Laboratory data

## SrMg2N2 (P-3m1, 5 atoms per cell)
Measured results
volume of the unit cell: 72.25 Å³

## BaSnS2 (P21/c, Z = 4, diffraction)
Measured results
volume of the unit cell: 457.1 Å³

## ZnH6C5N8 (P3121, 120 atoms per cell, 195 K, diffraction)
Measured results
volume of the unit cell: 1639 Å³

## CeRh2As2 (P4/nmm, 10 atoms per cell)
Measured results
volume of the unit cell: 180.6 Å³

## CuAlS2 (I-42d, Z = 4)
Measured results
volume of the unit cell: 297.1 Å³

## Sc2Cu2Ge4O13 (P21/m, Z = 2, diffraction)
Measured results
volume of the unit cell: 521.7 Å³

## Ba2MnTe3 (Pnma, 24 atoms per cell, diffraction)
Measured results
volume of the unit cell: 872.6 Å³

## Fe4InSb12 (filled skutterudite, Im-3, Z = 2, metastable)
Measured results
volume of the unit cell: 778.9 Å³

## Nb3Ir (A15, Pm-3n, 8 atoms per cell)
Measured results
volume of the unit cell: 135.8 Å³

## GeTe (NaCl type, Fm-3m, 8 atoms per cell, 873 K, stoichiometric, high-temperature cubic modification)
Measured results
volume of the unit cell: 218.2 Å³

## CeGa3Cu (I4mm, 10 atoms per cell, 293 K, diffraction)
Measured results
volume of the unit cell: 188.4 Å³

## SrCaPb (Pnma, Z = 4, single crystal, single-crystal X-ray diffraction)
Measured results
volume of the unit cell: 430.1 Å³

## SnO2 (rutile, P42/mnm, Z = 2, low temperature)
Measured results
volume of the unit cell: 71.49 Å³

## CdS (wurtzite, P63mc, 4 atoms per cell)
Measured results
volume of the unit cell: 101.3 Å³

## Hf2SnC (P63/mmc, 8 atoms per cell)
Measured results
volume of the unit cell: 137.3 Å³

## C8H8O4W (Aea2, 84 atoms per cell, 200 K, diffraction)
Measured results
volume of the unit cell: 996.5 Å³